Calculated properties

crystal	symmetry	system	experimental value	theory	result
CaC2O4·3H2O	P-1	-	-	r2SCAN+rVV10	rms displacement at 298 K (Ca, a) 0.109 Å; rms displacement at 298 K (Ca, b) 0.109 Å; rms displacement at 298 K (Ca, c) 0.101 Å; rms displacement at 298 K (H, a) 0.206 Å; rms displacement at 298 K (H, b) 0.187 Å; rms displacement at 298 K (H, c) 0.183 Å
Tl3RuCl7	Cm	-	-	r2SCAN+rVV10	band centre from the valence band top (filled shells, Cl 3p) -2.78 eV
InGaAl2O6	C2/c	-	-	HSE06	theoretical band gap 3.54 eV
DyBi2O4Cl	P4/mmm	-	-	r2SCAN with spin–orbit coupling	undoped conductivity over relaxation time (a, 900 K) 0.00023 ×10¹⁸ per Ω m s; undoped conductivity over relaxation time (c, 900 K) 0.00013 ×10¹⁸ per Ω m s
La2PdN2	I4/mmm	-	-	r2SCAN	hole mass (in the ab plane) 0.99 m_e; hole mass (along c) 0.20 m_e
Cs2Ag2HfSe3S	P1	-	-	PBEsol	volume 29.8 Å³/atom
AgBSe2	C2/m	-	-	r2SCAN+rVV10	energy above hull 124 meV/atom; cohesive energy 3.77 eV/atom; density 4.77 g/cm³
C14 Laves phase KAu2	P63/mmc	-	-	r2SCAN	wavelength (dip in reflectance) 600 nm; reflectance (dip in reflectance) 29 %
BaTiNb2O8	C2/m	-	-	r2SCAN	hole mass (along b) 1.4 m_e; hole mass (at 3° from c) 7.7 m_e; hole mass (at 3° from the normal to the bc plane) 12 m_e
W2Mo	Cmcm	-	-	r2SCAN	volume 15.8 Å³/atom
Ba4Hf3TiO12	Amm2	-	-	TM	theoretical smallest direct gap 3.186 eV
MgO	Fm-3m	+1% uniaxial deformation along [111]	unstrained MgO (Fm-3m): volume = 9.35 Å³/atom (300 K, diffraction)	r2SCAN	volume 9.3 Å³/atom